formula; space group; case; method; remark; result; experiment
monoclinic barium magnesium disilicate; -; holes; r²SCAN + SOC; -; "peak τ-scaled power factor σS²/τ at 300 K 7.6 ×10¹⁰ W/(m K² s); peak τ-scaled power factor σS²/τ at 600 K 11 ×10¹⁰ W/(m K² s); peak τ-scaled power factor σS²/τ at 900 K 11 ×10¹⁰ W/(m K² s)"; -
CaHf5Sn3 intermetallic; #139; non-spin-polarized; r2SCAN; -; "theoretical density 9.93 g/cm3; cohesive energy E_c 5.19 eV atom⁻¹; total DOS at the Fermi energy 1.06 per eV per atom"; -
Nb8O56P15; #1; -; r2SCAN; -; "average Bader volume of Nb 9.7 Å³; average Bader volume of P 2.8 Å³; average Bader volume of O 16.6 Å³"; -
pyrochlore erbium titanate; -; -; r2SCAN; without LO-TO splitting; highest phonon wavenumber at q = 0 (without LO–TO splitting) 797 cm-1; -
c-boron nitride; -; defect pair of magnesium incorporated on the boron sublattice and a missing boron atom; HSE06; "Mg_B–v_B(-4) may not be converged; Mg_B–v_B can rearrange into a lower defect; v_B(-3) may not be converged"; pairing energy for E_F at the CBM (> 0 is attractive) -1.77 eV; -
La6AuZn5 intermetallic; #71; -; r2SCAN; -; (ρλ)_max (worst transport axis) 21.2 ×10⁻¹⁶ Ω m²; -
cesium manganese iodide (CsMnI3); #194; -; r²SCAN+U+rVV10; -; "abs(C_Q) for Mn 0.551 MHz; position of the highest-frequency peak in the manganese NQR spectrum 0.165 MHz; principal component of the electric field gradient at the iodine site -18.2 ×10²¹ V/m²; I-site field-gradient asymmetry parameter 0.64; abs(C_Q) for I 303 MHz; position of the highest-frequency peak in the iodine NQR spectrum 85.0 MHz"; -
ZnInCd3 intermetallic; #8; -; HSE06; without LO-TO splitting; highest phonon wavenumber at q = 0 (without LO–TO splitting) 178 cm-1; -
Fe3Pt intermetallic; #47; -; r2SCAN; -; interband ε_2 averaged over 800–2500 nm 31; -
BiGaIr2S6; P21/m; Ir on Bi's site, in the growth that favours it most; r²SCAN with HSE06 band edges; further charges may be stable; defect formation energy at mid-gap 1.61 eV; -
tetragonal AgLaOS (001) covered by hexagonal perovskite Ba5Nb4O15 (0001); -; -; r²SCAN+rVV10 with HSE06 band edges; -; "valence band offset of the film with respect to the substrate -2.20 eV; conduction band offset of the film with respect to the substrate -0.50 eV"; -
B6HfO18Sr7; #148; missing oxygen atom, frac. coords [0.01, 0.74, 0.8], Wyckoff symbol 18f; r²SCAN with HSE06 band edges; -; "ZPL (e⁻ capture at q = +2) 3.16 eV; d_FC (electron capture, initial charge state +2) 2.23 eV; free-to-bound emission peak (radiative electron capture, initial q = +2) 0.92 eV; emission linewidth at 300 K for electron capture by the +2 charge state 0.87 eV"; -
Be2SSe; #122; aluminum incorporated on the beryllium sublattice; r²SCAN with HSE06 band edges; -; "unpaired-spin count for q = +1 0.00; unpaired-spin count for q = 0 1; unpaired-spin count for q = -1 0.00"; -
SrAg3Al2 intermetallic; #191; uniaxial strain ε = +1.5% along [0001]; r²SCAN+rVV10; -; "density of states within about 0.2 eV of the Fermi energy 0.438 states/eV per atom; E(ε) − E(0) 1.367 meV per atom; uniaxial stress σ (positive in tension) 1.458 GPa"; -
cesium lead bromide (CsPbBr3); #140; biaxially strained by +0.8% in the (110) plane; r2SCAN; -; cell volume per atom 41.2 Å³ per atom; unstrained CsPbBr3 (Pnma): volume = 39.83 Å³/atom (diffraction)
rubidium chromium fluoride (Rb2CrF6); #225; -; r²SCAN+U; without LO-TO splitting; highest phonon wavenumber at q = 0 (without LO–TO splitting) 613 cm-1; -
KPPdS4; #136; (112) facet, top layer half a layer of P, then S, from the bulk band edges; r²SCAN+rVV10; -; surface ionization potential 5.55 eV; -
calcium bismuth fluoride (CaBi2F11); #72; -; r2SCAN; -; "interband imaginary permittivity ε″ at 0.5 eV 0.08; interband imaginary permittivity ε″ at 0.75 eV 1.9; interband imaginary permittivity ε″ at 1 eV 2.1; interband imaginary permittivity ε″ at 1.25 eV 0.80; interband imaginary permittivity ε″ at 1.5 eV 0.21; interband imaginary permittivity ε″ at 2 eV 0.02"; -
CuO6SrTe; #163; -; PBEsol; -; cell volume per atom 13.5 Å³ per atom; -
gittinsite (CaO7Si2Zr); -; antimony incorporated on the silicon sublattice, substituted fraction x = 1/6; TASK; -; "net spin magnetisation per cell 1 Bohr magnetons; largest on-site spin moment 0.247 Bohr magnetons"; -
Ca5Pb9MnSi9O33; P-6; -; r²SCAN+U; -; "single-axis rms displacement u_rms (Ca, 0 K) 0.050 Å; single-axis rms displacement u_rms (Pb, 0 K) 0.037 Å; single-axis rms displacement u_rms (Mn, 0 K) 0.045 Å; single-axis rms displacement u_rms (Si, 0 K) 0.043 Å; single-axis rms displacement u_rms (O, 0 K) 0.064 Å"; -
tetragonal AlInP2 (100) [zincblende (110)] covered by cubic copper(I) bromide (110); -; -; r²SCAN+rVV10; not checked against measurements; "valence band offset of the film with respect to the substrate 0.47 eV; conduction band offset of the film with respect to the substrate -0.47 eV"; -
Pd2Pt; I4/mmm; -; r2SCAN; -; D(E_F) with spin-orbit interaction 1.58 per eV per atom; -
ZrTi2Ni9 intermetallic; #160; -; r2SCAN; -; E_f -0.44 eV atom⁻¹; -